Simulation summary

We ran LDA (VWN) on Cu2As in P4/nmm and found that its theoretical band gap is 0.00 eV.
When CsAuO2 in Cmcm is calculated with G0W0 with spin-orbit coupling, the theoretical band gap is 4.06 eV.
We ran revPBE on CuAu-type NaBi (at 1.5 GPa) and found that its theoretical band gap is 0.00 eV. Experiment gives NaBi (L1_0, P4/mmm) at ambient pressure a band gap of 0 eV (a metal, no gap).
We ran HSE on LiCa2AsO in Ima2 and found that its theoretical band gap is 1.76 eV.
We ran r²SCAN on Ta2O5 in Pmm2 and found that its theoretical band gap is 2.41 eV. When Ta2O5 (phase not stated) is measured, the band gap is 4.0 eV (approximate).
We ran HSE on ilmenite NaBiO3 in R-3 and found that its theoretical band gap is 2.64 eV. Measurements on it find a band gap of 2.53 eV.
We ran HSE on CsAg3S2 in P-3m1 and found that its theoretical band gap is 3.01 eV.
When SbB5As4O20 in I-4 is calculated with r2SCAN+rVV10, the theoretical band gap is 4.54 eV.
When CuAl6 in R-3 is calculated with r²SCAN, the theoretical band gap is 0.00 eV.
When B2NAs in P-4m2 (at 9 GPa) is calculated with B3LYP, the theoretical band gap is 1.51 eV.
We ran r2SCAN+U on Li3FeO4 in C2/c and found that its theoretical band gap is 1.36 eV.
When CaHgO2 in R-3m is calculated with HSE06@PBE, the theoretical band gap is 3.93 eV.
When B3Al2NP4 in Cm is calculated with LDA, the theoretical band gap is 0.00 eV.
When BaZnSb in P4/nmm is calculated with r²SCAN, the theoretical band gap is 0.00 eV.
We ran HSE on Cs3GaPb4 in Cmc21 and found that its theoretical band gap is 1.10 eV.
When Li2SrH4 in Cmmm is calculated with r²SCAN, the theoretical band gap is 1.18 eV.
When CsAlI4 in Pnma is calculated with HSEsol, the theoretical band gap is 4.25 eV.
We ran GGA-PBE on Ta4WNi2Os in P4mm and found that its theoretical band gap is 0.00 eV.
When RaSr2Ca in P4/mmm is calculated with GGA-PBEsol, the theoretical band gap is 0.00 eV.
We ran GGA-PBE on YAl3N4 in Pm and found that its theoretical band gap is 2.23 eV.
We ran GGA-PBE on Hf3ZrS8 in C2/m and found that its theoretical band gap is 0.80 eV.
When ordered Sr0.75Ca0.25O in Pm-3m is calculated with TPSS, the theoretical band gap is 3.39 eV.
We ran r²SCAN on Na3Cr3GeO8 in P2/m and found that its theoretical band gap is 2.77 eV.
We ran HSE06@PBE on B2NP in P-4m2 (+1% uniaxial strain along [001], other dimensions held) and found that its theoretical band gap is 1.41 eV.
We ran HSE on Ba3MgGeN4 in Pnna and found that its theoretical band gap is 2.38 eV.
When Ba3Mg3Sb4 in I-43d is calculated with HSE, the theoretical band gap is 0.89 eV.
When ordered Mg0.5Zn0.5O in R3m is calculated with HSE06@PBE, the theoretical band gap is 3.47 eV. Experimentally, Mg0.5Zn0.5O (alloy) has a band gap of 4.5 eV (film).
When Al2RhV3O12 in C2/m is calculated with r²SCAN, the theoretical band gap is 1.89 eV.
We ran HSE on KICl in I4/mmm and found that its theoretical band gap is 2.57 eV.
We ran r²SCAN on Hf2GeO2 in P-3m1 and found that its theoretical band gap is 0.00 eV.
We ran GGA-PBE on fcc Ir in Fm-3m (+3% biaxial strain in the (001) plane) and found that its theoretical band gap is 0.00 eV. In the lab, unstrained Ir (Fm-3m) shows a band gap of 0 eV (a metal, no gap).
We ran HSE on CsInTe2 in I4/mcm and found that its theoretical band gap is 1.93 eV. Experiment gives CsInTe2 (I4/mcm) a band gap of 2.16 eV.